r²SCAN predicts that Rb2LiNbO4 (Cmc21) has an E_f of -2.44 eV/atom.

PBE predicts that LuIrZn₂ (Fm3̄m) has an E_f of -0.39 eV/atom.

PET-MAD-S 1.6 (machine-learned potential) predicts that A15 niobium-three-tin (Pm3̄n) has an E_f of -0.22 eV/atom. In the lab, NbSn0.3333 (alloy, Pm-3n) shows a formation enthalpy of -21.59 kJ/mol (298 K, Knudsen effusion mass spectrometry at high temperature).

PBE predicts that Al₃AsSb₂ (I4̄m2) has an E_f of -0.25 eV/atom.

r²SCAN+rVV10 predicts that Rb₃TlO₃ (C2/m) has an E_f of -1.25 eV/atom.

rev-vdW-DF2 predicts that cesium trifluorostannate (CsSnF₃) (R3̄) has an E_f of -2.55 eV/atom.

HSE06 gives Cu3PSe4 (Pmn21) an E_f of -0.28 eV/atom.

HSE06+D3 gives B₃SeS₄ (P2₁/m) an E_f of -0.38 eV/atom.

r²SCAN predicts that Mn₄CoSb₄ (P6̄m2) has an E_f of -0.17 eV/atom.

r²SCAN predicts that 2H-tungsten sulfide selenide (P6₃mc) has an E_f of -0.75 eV/atom.

r²SCAN+U gives Sr₂NiRhO₆ (C2/m) an E_f of -1.84 eV/atom.

PBE gives YbPt (P6₃/mmc) an E_f of -1.00 eV/atom.

HSEsol predicts that SrAg₂TiSe₄ (I222) has an E_f of -1.04 eV/atom.

r²SCAN predicts that LiEu2Cd (I4/mmm) has an E_f of -0.18 eV/atom.

HSE06 gives sodium yttrium oxide (NaYO₂) (C2/c) an E_f of -2.89 eV/atom.

r²SCAN gives antimony telluride iodide (SbTeI) (Pnma) an E_f of -0.27 eV/atom. As measured, SbTeI (C2/m) has a formation enthalpy of -55.9 kJ/mol, or -0.193 eV per atom (at 298 K, by electromotive force measurements).

PBEsol predicts that Ho3Ru2Pt (P-3m1) has an E_f of -0.65 eV/atom.

r²SCAN+rVV10 predicts that KBe₂CN₃ (Cmcm) has an E_f of -0.83 eV/atom.

r²SCAN+rVV10 predicts that ScAl₃C₃ (P6₃/mmc) has an E_f of -0.51 eV/atom.

PBE predicts that Li2B2O (R-3m) has an E_f of -0.65 eV/atom.

PBE gives K₃I₂ (P3̄m1) an E_f of -1.16 eV/atom.

LDA gives MgGeN2 (P3m1) an E_f of -0.78 eV/atom.

r²SCAN+rVV10 gives Y(CN₂)I (P2₁/m) an E_f of -1.09 eV/atom.

r²SCAN+rVV10 predicts that LuTeI (P3m1) has an E_f of -1.50 eV/atom.